{"compound": "pachnolite (NaCaAlF6·H2O)", "method": "DFT-r2SCAN", "per-atom electron population of the occupied Al(3p) states": 0.5, "normalized first moment of the occupied Al 3p projected density of states about the VBM [eV]": -3.16, "per-atom electron population of the occupied O(2p) states": 5.0, "normalized first moment of the occupied O 2p projected density of states about the VBM [eV]": -2.41, "per-atom electron population of the occupied H(1s) states": 0.3, "normalized first moment of the occupied H 1s projected density of states about the VBM [eV]": -5.56}
{"compound": "Al2O3(01−12) (corundum type)/V(110) interface", "method": "r²SCAN+rVV10", "remark": "this method failed a lab check: a work of adhesion's change between two substrates", "W_sep [J m⁻²]": 2.24, "W_adh (upper limit 2 × metal surface energy) [J m⁻²]": 2.24, "Young contact angle θY [deg]": 104}
{"compound": "NaOs(PO4)2", "space_group": "C2/m, No. 12", "method": "r²SCAN shifted to the HSE06 gap", "theoretical excess of the optical onset over the energy gap [eV]": 0.01, "direct-transition absorption onset at α = 10 × 10⁴ cm⁻¹ [eV]": 2.89, "direct absorption coefficient at 589 nm [per μm]": 0.00, "maximum theoretical PV efficiency for a 0.5-micrometer-thick absorber (direct absorption only) [%]": 14.6}
{"compound": "Y3SiTe2", "space_group": "Immm, No. 71", "method": "r²SCAN+rVV10", "B0 [GPa]": 67}
{"compound": "Ta2NO7", "space_group": "P-1", "method": "r²SCAN+rVV10", "density ρ [g cm⁻³]": 6.09, "decomposition energy ΔEd (compound minus competing phases) [meV/atom]": 38, "energy of cohesion [eV atom⁻¹]": 6.37}
{"compound": "CrAsO4", "space_group": "Cmmm", "method": "r²SCAN+U", "CBM effective mass [m_0]": 0.69}
{"compound": "spinel zinc gallate", "space_group": "Fd-3m, No. 227", "system": "under uniaxial strain of -1.5% in the [111] direction, other dimensions fixed", "method": "DFT-r2SCAN", "theoretical energy band gap [eV]": 3.31}
{"compound": "Rh4Sb4SeS3", "space_group": "R3, No. 146", "system": "(0001) biaxial strain, ε∥ = +3%, ε⊥ = 0", "method": "SCAN0", "theoretical energy band gap [eV]": 2.17}
{"compound": "Ti2Ag4Ni2B", "space_group": "I4/mmm, No. 139", "system": "same cell size and shape as Ti2Rh4Ni2B", "method": "DFT-HSE06", "density of states within about 0.2 eV of the Fermi energy [states/eV per atom]": 0.336, "spin polarization ratio near the Fermi energy [%]": 24.96, "maximum local spin moment [Bohr magnetons]": 1.369}
{"compound": "C32H30Si2", "space_group": "P-1, No. 2", "method": "r²SCAN+SOC", "spin splitting ΔEVB [meV]": 0.00, "valence-band spin-splitting coefficient α [eV Å]": 0.00, "conduction-electron spin splitting [meV]": 0.00, "k-linear conduction-band spin-splitting coefficient [eV Å]": 0.00}
{"compound": "CuPd2O5", "space_group": "C2/c", "method": "DFT-r2SCAN", "shortest Cu–O distance [Å]": 1.78, "shortest Pd–O distance [Å]": 1.95}
{"compound": "Fr3Mn2Br7", "space_group": "I4/mmm, No. 139", "method": "DFT-HSE06", "max abs(m) in Mn atomic spheres [Bohr magnetons]": 4.53}
{"compound": "holmium nickel borocarbide (112) surface", "space_group": "I4/mmm, No. 139", "system": "top layer B, then HoNi2C", "method": "DFT-r2SCAN", "perpendicular relaxation of the outermost boron atoms away from the slab's central plane [Å]": -0.18}
{"compound": "MgIn2Ga3", "space_group": "C2/c, No. 15", "method": "DFT-r2SCAN", "EFG Vzz (Mg) [×10²¹ V/m²]": 0.84, "EFG asymmetry parameter η at the Mg site": 0.13, "absolute value of eQV_zz/h at the magnesium nucleus [MHz]": 4.03, "highest NQR transition frequency for Mg [MHz]": 1.21, "EFG Vzz (In) [×10²¹ V/m²]": -3.72, "EFG asymmetry parameter η at the In site": 0.51}
{"compound": "Ba2AuSnSe5", "space_group": "Cmc21", "method": "r²SCAN+rVV10", "EFG Vzz (Sn) [×10²¹ V/m²]": -6.79, "EFG asymmetry parameter η at the Sn site": 0.34}
{"compound": "BaCu2O3", "space_group": "Cmmm, No. 65", "method": "GW (G0W0 from r²SCAN)", "QP renormalization factor Z_VBM": 0.67, "quasiparticle residue at the bottom of the conduction band": 0.65}
{"compound": "Ga2SiS", "space_group": "I-42d, No. 122", "system": "Si antisite on the Ga site", "method": "DD-RSH-CAM", "transition level ε(1+/1-) measured from the VBM [eV]": 1.70, "transition level ε(1+/1-) measured down from the CBM [eV]": 0.43}
{"compound": "CsRb4CuSb2", "space_group": "R-3m, No. 166", "method": "r²SCAN+rVV10 shifted to the HSE06 gap", "refractive index perpendicular to the c axis at 589 nm": 3.07, "refractive index for 589 nm light polarised parallel to the c-axis": 3.97}
{"compound": "polar orthorhombic hafnia", "system": "migration of the La interstitial, charge state +3", "method": "DFT-r2SCAN", "remark": "In r2SCAN a form with the displaced host atom further from the guest, or the host further rearranged, lies up to 0.3 eV below the lowest compact form; The r2SCAN search in 96 sites also met a path whose top is at only about 2.9 eV; this method missed its lab check", "[0 0 1] migration barrier [eV]": 3.14}
{"compound": "InGaN2(010) [wurtzite (10-10)] with a ScN(100) overlayer", "method": "r²SCAN+rVV10 with HSE06 band edges", "valence band offset of ScN with respect to InGaN2 [eV]": 0.653, "conduction band offset of ScN with respect to InGaN2 [eV]": -0.0181}
{"compound": "TiW2AgAl5 (010) surface", "space_group": "Fmm2, No. 42", "system": "6.7 Å thick film", "method": "SG4", "density of states within about 0.2 eV of the Fermi energy [states/eV per atom]": 0.847}
{"compound": "RbFe(SO4)2", "space_group": "P-3", "method": "r²SCAN+U", "remark": "without LO-TO splitting", "highest-frequency Γ mode without LO–TO splitting [1/cm]": 1273}
{"compound": "LaRuSi2", "space_group": "P21/m", "method": "DFT-r2SCAN", "shortest Ru–Si distance [Å]": 2.39, "shortest La–Si distance [Å]": 3.05}
{"compound": "BaLa2Ni9", "space_group": "R-3m, No. 166", "method": "DFT-r2SCAN", "plasma energy [eV]": 2.23, "rms band velocity at the Fermi level [×10⁵ m/s]": 2.24, "ρλ [×10⁻¹⁶ Ω m²]": 24.3, "minimum plasma frequency [eV]": 1.76, "maximum plasma frequency [eV]": 2.43, "ρ0λ along the best axis [×10⁻¹⁶ Ω m²]": 21.5}
{"compound": "TeO3(10-11) with a CdO(100) overlayer", "method": "r²SCAN+rVV10 with HSE06 band edges", "valence band offset of CdO with respect to TeO3 [eV]": 1.93, "conduction band offset of CdO with respect to TeO3 [eV]": -0.342}
{"compound": "Zr4Se5S", "space_group": "C2/m, No. 12", "method": "DFT-r2SCAN", "volume per atom [Å^3/atom]": 22.9}
{"compound": "MnPd", "space_group": "Cmmm", "method": "DFT-HSE06", "remark": "not the ground state; doubtful: it relaxed to a cell whose proportions differ from the given one's by over 8%", "theoretical energy band gap [eV]": 0.00, "experiment": "MnPd (P4/mmm): band gap = 0 eV (metallic, no gap)"}
{"compound": "I4/mmm Pt2Si(100) on Cmcm BaCu4S3(011)", "method": "r²SCAN+rVV10", "remark": "this method failed a lab check: work of separation", "W_sep [J m⁻²]": 1.47}
{"compound": "YScO3", "space_group": "Ibca", "system": "Y migration by the vacancy mechanism, charge: 3, path: the easiest", "method": "r²SCAN on a learned potential's paths", "Em (hops between the migrating species' own sites only) [eV]": 1.72}
{"compound": "La3Cu3Zn8", "space_group": "Immm, No. 71", "method": "DFT-r2SCAN", "theoretical energy band gap [eV]": 0.00}
{"compound": "Ga2Se2S", "space_group": "Cc, No. 9", "method": "DFT-r2SCAN", "CBM effective mass [m_0]": 0.24}
{"compound": "Ba2In2O5", "space_group": "Pmm2", "method": "DFT-HSE06", "theoretical largest energy gap near the Fermi level [eV]": 1.662, "theoretical occupied-unoccupied gap [eV]": 1.662, "experiment": "Ba2In2O5 (Ima2): optical gap = 2.94 eV (at an unstated temperature, by diffuse reflectance spectroscopy, on a polycrystal)"}